RbNaSmTaO$_5$ (P4/nmm) by HSE06 (remark: 4f levels left out) -> calculated energy band gap 5.13 eV
CeAgH$_2$Br$_8$ (P-1) by HSE06 -> calculated energy band gap 1.14 eV
Mg3ZnTe4 (P-43m) by GW (G₀W₀@r2SCAN) -> calculated energy band gap 3.49 eV
InGa$_7$As$_8$ (F-43m) by DD-RSH-CAM with spin-orbit coupling -> calculated energy band gap 1.08 eV
Zr2NbSi2 (P4/mbm) by r2SCAN -> calculated energy band gap 0.00 eV
AlSi$_3$N$_5$ (Pna2$_1$) by r2SCAN -> calculated energy band gap 4.83 eV
Nb2Ru3Co (R-3m) by HSE06 -> calculated energy band gap 0.00 eV
Ba$_2$Sr$_7$ (P-3m1) by PBEsol -> calculated energy band gap 0.00 eV
Cu$_3$(TeO$_3$)$_2$Br$_2$ (C2/m) by HSE06 -> calculated energy band gap 3.05 eV
SrPt$_2$S$_4$ (P2$_1$/m) by HSE06 -> calculated energy band gap 2.02 eV
K$_2$ZrTeO$_6$ (Fm-3m) by RS-DDH -> calculated energy band gap 4.90 eV
CsHoZnTe$_3$ (Cmcm), geometry: r2SCAN-rVV10 by TASK (remark: 4f levels left out) -> calculated energy band gap 2.51 eV; vs measured: band gap 2.12 eV (approximate value)
CsLa7Ge3Te5 (P21/m) by r2SCAN (remark: without spin-orbit coupling) -> calculated energy band gap 0.05 eV
Ag$_2$CdSiTe$_4$ (I-42m) by HSE06+D3 -> calculated energy band gap 1.24 eV
YMnO3 (P63cm), on the r2SCAN+U structure by HISS -> calculated energy band gap 3.51 eV; vs measured: optical gap 1.28 eV (hexagonal, single crystal, 298 K, absorption edge)
Al$_5$SbSi$_2$Te$_4$ (C2/m) by HSE06 -> calculated energy band gap 1.36 eV
MgInGaTe$_4$ (I-4) by HSE06 -> calculated energy band gap 2.11 eV
InTaO$_4$ (C2/m) by GW (G₀W₀@r2SCAN) -> calculated energy band gap 5.14 eV
Sc$_6$Zn$_2$ON (Fm-3m) by r2SCAN -> calculated energy band gap 0.00 eV
NaSc₆RhI₁₂ (R-3, No. 148) by r2SCAN+rVV10 -> calculated energy band gap 0.33 eV
CsKRb$_2$Na$_4$Te$_4$ (I4mm) by HSE06 -> calculated energy band gap 2.76 eV
LiLa3SiS7 (P63) by HSE06 -> calculated energy band gap 2.79 eV
BaMgAsBr (P4/nmm), (110) biaxial strain, ε = +1% by PBEsol -> calculated energy band gap 1.21 eV
Li$_2$Zn$_3$O$_4$ (P-4m2) by HSE06 -> calculated energy band gap 3.22 eV
SrSiAs2 (I-42d) by PBE0 -> calculated energy band gap 2.08 eV
rhombohedral PrAlO$_3$ by GW (G₀W₀@r2SCAN) (remark: 4f levels left out) -> calculated energy band gap 6.34 eV
CaCdZn$_2$Te$_4$ (R3m) by DSH -> calculated energy band gap 2.12 eV
Ca$_2$PtRuO$_6$ (C2/m) by HSE06 -> calculated energy band gap 1.29 eV
MoSe$_2$ (P4$_2$/mnm) by HSE12 -> calculated energy band gap 0.00 eV; vs measured: MoSe2 (P63/mmc): band gap 1.09 eV (indirect, bulk)
hexagonal FeGe (P6/mmm), uniaxial strain ∥ [0001]: +1.5% by PBEsol+DMFT -> calculated energy band gap 0.00 eV; vs measured: unstrained FeGe (hexagonal kagome (CoSn type), P6/mmm): band gap 0 eV (metallic, no gap)
Fe$_2$Au$_6$Li (C2/m), in the unit cell of Fe$_2$Au$_6$Cu by PBEsol+DMFT -> calculated energy band gap 0.00 eV
LiY$_4$BiS$_8$ (R3m) by HSE06 -> calculated energy band gap 2.79 eV